[r2SCAN] lithium chromium hydride Li6CrH8 in Fm-3m: Fermi-level DOS projected onto Cr 3d orbitals (per eV per Cr atom) = 0.66, Fermi-level DOS projected onto H 1s orbitals (per eV per H atom) = 0.058
[r2SCAN] intermetallic MoRu in Cmmm: elastic stiffness C44 = 171 GPa, elastic stiffness C55 = 94.6 GPa, elastic stiffness C66 = 113 GPa
[r2SCAN] Ca2Bi2O2Se3 in C2/m: hole effective mass at 14° from the a* axis = 0.19 m_0, hole effective mass along the b axis = 0.46 m_0, hole band mass in a direction inclined at 14° to [001] = 1.3 m_0
[r2SCAN] intermetallic MnPd15Au4 in P4/mmm: manganese site moment = 4.18 μ_B
[r²SCAN+rVV10] CuGaSe2(110)/Ga2AsP(112) [zincblende (110)] junction, lattice match 2 (remark: not checked against measurements): valence-band offset (CuGaSe2 minus Ga2AsP) = 0.23 eV, conduction-band offset (CuGaSe2 minus Ga2AsP) = -0.59 eV
[r²SCAN+U+rVV10] RbCaFe2Cl8 in C2/m: saturation magnetic polarisation J_s = 0.30 T, spin polarization at the Fermi level = -100 %
[r2SCAN] B18H16S2 in P2_1/c: compression modulus = 4 GPa
[r2SCAN] LaAu2 in P6/mmm: volume per atom = 24.3 Å^3/atom
[r²SCAN+rVV10] strontium manganese antimonide Sr2MnSb2 in Pnma, (101) face, terminated by 2 Sr over 2 Mn, 2 Sr, Sb, 2 Sb, 2 Sr, 2 Sb, Sr2Sb2, SrSb2 and MnSb3: theoretical band gap at the surface = 0.70 eV
[r²SCAN+rVV10] (La2O3)0.301(HfO2)0.496(Al2O3)0.203 glass (remark: a learned potential made the glass): ρ = 6.657 g cm⁻³, Young's modulus = 115.313 GPa, mean cation coordination number = 6.095, mean bond length ⟨d⟩ = 2.234 Å, formation energy per atom = -3.633 eV/atom
[r2SCAN] thallium palladium sulfide TlPd2S3 in R-3m: thallium electric field gradient (V_zz) = -14.9 ×10²¹ V/m², (V_xx − V_yy)/V_zz at the Tl site = 0.00, sulfur electric field gradient (V_zz) = -3.47 ×10²¹ V/m², (V_xx − V_yy)/V_zz at the S site = 0.33, S quadrupolar coupling constant C_Q (absolute value) = 5.82 MHz, position of the highest-frequency peak in the sulfur NQR spectrum = 2.96 MHz
[r²SCAN+rVV10] Ba3Se2S in Immm: one-dimensional rms displacement of Ba atoms at 298 K = 0.102 Å, one-dimensional rms displacement of Se atoms at 298 K = 0.104 Å, one-dimensional rms displacement of S atoms at 298 K = 0.108 Å
[r²SCAN+U] zinc nickel vanadium oxide ZnNiVO4 in C222_1: ΔE to next VB (same spin) = 0.00 eV
[r²SCAN+U] Mn2V3Sb(PO4)6 in P1: net spin moment = 0.06 μB/atom
[r2SCAN] K2Si4O9 in P6_3/m (remark: without LO-TO splitting): highest Γ-point phonon frequency = 1205 cm^-1; vs experiment: K2Si4O9 (P-1): highest zone-centre phonon 1154 cm⁻¹ (powder, micro-Raman)
[HSE06] mercury zinc oxide HgZn6O7 in R3: heat of formation = -1.32 eV/atom